Computed values

BaCuCrSe3 (#11) (300 K) was studied in r2SCAN meta-GGA, where its median vg (heat carriers, lowest-κ direction) equals 1.5 km s⁻¹ and its median heat-carrier lifetime in the least thermally conductive direction equals 21 ps. Within r2SCAN meta-GGA, Sc2NbSiO7 (#8) (using the Sc2NbVO7 cell parameters) is found to have a lowest optical-branch frequency at the BZ center (negative for an imaginary mode) of 64.39 cm^-1. CaNi2O4 (#15) was studied in r²SCAN+U and HSE06, where its frequency of the strongest IR mode equals 501 cm^-1, its IR intensity of the most intense mode equals 599 km/mol, its total infrared intensity equals 3707 km/mol and its maximum polar LO phonon wavenumber equals 709 cm^-1. Within r²SCAN+rVV10, the rhodium ditelluride/monolayer tungsten diselenide junction is found to have a work of separation without relaxation of 0.318 J/m2, an interlayer spacing at the contact of 3.441 angstrom, a work function Φ of the contact of 5.179 eV and a ΔE_vac on adding the sheet of -0.425 eV. Within r2SCAN meta-GGA, Sc6AsSe2S3 (#12) is found to have a principal component of the electric field gradient at the arsenic site of -0.40 ×10²¹ V/m², a ηQ(As) of 0.45, a modulus of the arsenic nuclear quadrupole coupling e²Qq/h of 2.99 MHz, a position of the highest-frequency peak in the arsenic NQR spectrum of 1.54 MHz, a principal component of the electric field gradient at the selenium site of 2.00 ×10²¹ V/m² and a ηQ(Se) of 0.03. CoRh2Pt8 (#12) was studied in r2SCAN meta-GGA, where its occupation n_3d per Co atom equals 7.5, its occupied Co 3d band center relative to the Fermi level equals -2.80 eV, its occupation n_4d per Rh atom equals 8.2, its occupied Rh 4d band center relative to the Fermi level equals -2.74 eV, its occupation n_5d per Pt atom equals 8.9 and its occupied Pt 5d band center relative to the Fermi level equals -3.58 eV. Within r2SCAN meta-GGA, Y4SnAsS2 (#74) is found to have a Drude plasma frequency of 3.56 eV, a Fermi-surface rms average of vF of 6.56 ×10⁵ m/s, an electrical resistivity times electron MFP of 25.8 ×10⁻¹⁶ Ω m², an ωp,min of 3.53 eV, a largest intraband plasma frequency of 3.60 eV and a ρλ product along the best axis of 25.3 ×10⁻¹⁶ Ω m². Within r²SCAN+U, SrLaNiTaO6 (#7) is found to have a calculated E_gap of 4.15 eV. Within DFT (PBEsol), Sr2CuGe (Amm2) is found to have a lowest optical-branch frequency at the BZ center (negative for an imaginary mode) of 68.56 cm^-1, a total EPC strength λ of 0.343 and a 300 K electron mean free path of 5.436 nm. Yb2BeSi3 (#69) was studied in r2SCAN meta-GGA, where its σ_abs/V for a small spherical nanoparticle in water at λ = 400–700 nm equals 15 μm²/μm³ and its σ_abs/V for a small spherical nanoparticle in water at λ = 700–1350 nm equals 8.4 μm²/μm³. TbFe3(BO3)4 (#155) was studied in r²SCAN+U, where its B/G ratio equals 3.05, its longitudinal sound velocity equals 7.50 km s⁻¹, its shear sound velocity equals 3.58 km s⁻¹, its average sound velocity equals 4.03 km s⁻¹, its ΘD equals 557 K and its minimum lattice thermal conductivity κ_min equals 1.8 W/m-K. GdVO4 (P4/nbm) was studied in HSE06 hybrid DFT, where its magnetic moment per atom equals 1.17 μB per atom. N-type carriers in Ba2AlTe4 (#11) was studied in r²SCAN with spin–orbit coupling (remark: The undoped crystal's own electrons and holes change the coefficient by 10 μV/K or more up to 10²¹ per cm³ at 300 K, up to 10²¹ at 600 K and up to 10²¹ at 900 K, and the second set's often at heavier doping and lower temperature too. Those values, of which some even have their sign reversed, hang on the overlap, and on giving electrons and holes the same relaxation time. r2SCAN can close a real gap. HSE06 gives these bands no gap), where its S (600 K, doping 1e+18 cm⁻³) equals 0 uV/K, its S (600 K, doping 1e+19 cm⁻³) equals 0 uV/K, its S (600 K, doping 1e+20 cm⁻³) equals 1 uV/K and its S (600 K, doping 1e+21 cm⁻³) equals 4 uV/K. Pt2PdAl (#127) was studied in r2SCAN meta-GGA, where its DOS(EF) equals 0.71 per eV per atom. The (001) surface of Mn5Co (#65) (Mn2Co termination above 3 Mn) was studied in r2SCAN meta-GGA, where its work function equals 4.49 eV. Within r²SCAN+rVV10, Rb2GdYS4 (#164) is found to have an average atomic basin volume of rubidium from Bader analysis of 27.4 Å^3, an average atomic basin volume of gadolinium from Bader analysis of 16.8 Å^3, an average atomic basin volume of yttrium from Bader analysis of 14.7 Å^3 and an average atomic basin volume of sulfur from Bader analysis of 32.9 Å^3. Within r2SCAN meta-GGA, ilmenite CdTiO3 (#148) (600 K) is found to have a phonon thermal conductivity along the a axis of 3.4 W/m-K, a lattice thermal conductivity κl in the b direction of 3.4 W/m-K and a c-axis lattice thermal conductivity of 2.8 W/m-K. non-crystalline 43.9In2O3-28.8MgO-27.3ZnO (mol%) was studied in r²SCAN+rVV10 (remark: a learned potential made the glass), where its harmonic vibrational heat capacity per unit mass at 500 K equals 0.484 J/(g K) and its harmonic vibrational heat capacity per unit mass at 600 K equals 0.498 J/(g K). Within r²SCAN+U, Ca6Ni5O15 (#4) is found to have an rms displacement u_rms of O along [100] at T = 298 K of 0.086 angstrom, a b-axis RMS displacement of O at 298 K of 0.086 angstrom and a root-mean-square displacement of oxygen along the c axis at 298 K of 0.084 angstrom. Li3Mg2IrO6 (#12) was studied in r²SCAN shifted to the HSE06 gap, where its direct optical absorption onset E_onset at 10 μm⁻¹ equals 1.60 eV and its limiting efficiency of a 0.5-micrometre-thick solar cell based on the direct absorption spectrum equals 28.9 %. The (001) surface of SmCuS2 (P21/c) (ending in half a plane of S over Cu, from the bulk band edges) was studied in r2SCAN meta-GGA (remark: 4f levels left out), where its E_vac − E_CBM equals 3.88 eV. LaNiAs2 (Cmcm) was studied in r2SCAN meta-GGA, where its modulus of the nickel nuclear quadrupole coupling e²Qq/h equals 8.70 MHz and its position of the highest-frequency peak in the nickel NQR spectrum equals 4.43 MHz. Within EAM (force field), Mg2Au9 (C2/m) (remark: without LO-TO splitting) is found to have a highest optical phonon frequency at Γ of 297 cm^-1. Nb5Al3 (#140) was studied in OFR2 (remark: doubtful: it includes the strain energy of another functional's geometry), where its formation enthalpy equals -0.28 eV per atom. Within r²SCAN with spin–orbit coupling, Cu2ZnGeTe2S2 (#5) (remark: The undoped crystal's own electrons and holes change the coefficient by 10 μV/K or more up to 10¹⁹ per cm³ at 600 K and up to 10²⁰ at 900 K, and the second set's often at heavier doping and lower temperature too. Those values, of which some even have their sign reversed, hang on the gap, and on giving electrons and holes the same relaxation time. r2SCAN usually makes a gap too narrow. HSE06 gives these bands a gap of 0.93 eV) is found to have a Seebeck coefficient at zero doping and T = 300 K of -376 uV/K, a Seebeck coefficient at zero doping and T = 600 K of -182 uV/K and a Seebeck coefficient at zero doping and T = 900 K of -114 uV/K. Within r2SCAN meta-GGA, PdPtBi (C2/m) is found to have a resistivity–mean free path product along the worst axis of 12.6 ×10⁻¹⁶ Ω m². Ag2AuSb4 (#12) ((001)-plane biaxial strain: +1%) was studied in HISS, where its calculated E_gap equals 0.00 eV. GdScS3 (#62) was studied in r2SCAN meta-GGA, where its V/N equals 21.7 Å3/atom. In experiments on GdScS3 (Pnma), the volume is 21.24 Å³/atom (diffraction). Within rev-vdW-DF2, SiSTe (P21/c) is found to have an effective mass of electrons of 0.58 mₑ. Within r2SCAN meta-GGA, Sc3Zr2TaN6 (#12) is found to have a σ_abs/V for a small spherical nanoparticle in water at λ = 400–700 nm of 49 μm²/μm³ and a σ_abs/V for a small spherical nanoparticle in water at λ = 700–1350 nm of 2.7 μm²/μm³. Ag2FeSiS4 (Pc) was studied in r2SCAN meta-GGA, where its principal component of the electric field gradient at the iron site equals 12.8 ×10²¹ V/m², its ηQ(Fe) equals 0.87, its principal component of the electric field gradient at the silicon site equals -0.114 ×10²¹ V/m² and its ηQ(Si) equals 0.89. Within r2SCAN meta-GGA, WPt2Cu (#123) is found to have a length of lattice vector a of 2.784 angstrom, a unit-cell parameter c of 7.443 angstrom, a volumetric mass density of 18.36 g cm⁻³ and a ⟨dNN⟩ of 2.692 angstrom.